Calculated properties

Ruddlesden-Popper Sr2TiO4 (I4/mmm), -2% biaxial strain in the (001) plane / PET-MAD-S 1.6 (machine-learned potential) / volume: 13.3 Å³ per atom [experiment: unstrained Sr2TiO4 (I4/mmm): volume = 13.58 Å³/atom (diffraction)]
Sn3TaS8 (P-3m1, trigonal) / PBEsol / volume: 22.9 Å³ per atom
KZn4Sb3O12 (R3, rhombohedral) / r2SCAN / volume: 12.5 Å³ per atom [experiment: volume = 12.44 Å³/atom (293 K, diffraction)]
In3As2Sb (Cm, monoclinic) / PET-OMAD-S (machine-learned potential) / volume: 30.3 Å³ per atom
RbBiCl2F2 (Cmcm) / r²SCAN+rVV10 / volume: 22.7 Å³ per atom
SrAg2Si2 (I4/mmm, tetragonal) / PET-OMAD-S (machine-learned potential) / volume: 19.5 Å³ per atom [experiment: volume = 20.11 Å³/atom (diffraction)]
fluorite CdF2 (Fm-3m, cubic), -2% uniaxial strain along [001] / PBE / volume: 13.6 Å³ per atom [experiment: unstrained CdF2 (Fm-3m): volume = 13.03 Å³/atom (diffraction)]
FeRu2Si2 (C2/m) / PBE / volume: 12.4 Å³ per atom
Ba2CuS2Br2 (I4/mmm, tetragonal) / r²SCAN+rVV10 / volume: 27.0 Å³ per atom
Al (Fm-3m, cubic), -1% uniaxial strain along [110] / PBEsol / volume: 16.1 Å³ per atom [experiment: unstrained Al (Fm-3m): volume = 16.60 Å³/atom (diffraction)]
GdPaIr4 (F-43m, cubic) / r2SCAN / volume: 17.9 Å³ per atom
Ti4MoRuB4 (P4/m, tetragonal) / r2SCAN / volume: 11.2 Å³ per atom
LuNi2B2C (I4/mmm, tetragonal) / PBEsol / volume: 10.2 Å³ per atom
Sm3SbO7 (Amm2) / r²SCANh / volume: 13.8 Å³ per atom
Lu3O4F (C2/c) / r2SCAN / volume: 13.8 Å³ per atom
ZrTi2NbN4 (P4mm, tetragonal) / MACE-MPA-0 (machine-learned potential) / volume: 10.7 Å³ per atom
CePt3B (P4mm, tetragonal) / PBE / volume: 16.5 Å³ per atom
Fe2VO4 (P21, monoclinic) / r²SCAN+U / volume: 11.0 Å³ per atom
1T-LiTiSe2 / PBEsol / volume: 17.7 Å³ per atom
FeIr2Zn (Fm-3m, cubic) / r2SCAN / volume: 13.4 Å³ per atom
marcasite-type RuP2 (Pnnm) / PBEsol / volume: 14.3 Å³ per atom [experiment: volume = 14.42 Å³/atom (diffraction)]
Ni7O8 (P-3m1, trigonal) / r²SCAN+U / volume: 9.5 Å³ per atom
FeOsO4 (Pnc2, orthorhombic) / r²SCAN+U / volume: 10.5 Å³ per atom
Ge3Si (P-4m2, tetragonal), +1.5% biaxial strain in the (001) plane / Tersoff (force field) / volume: 22.4 Å³ per atom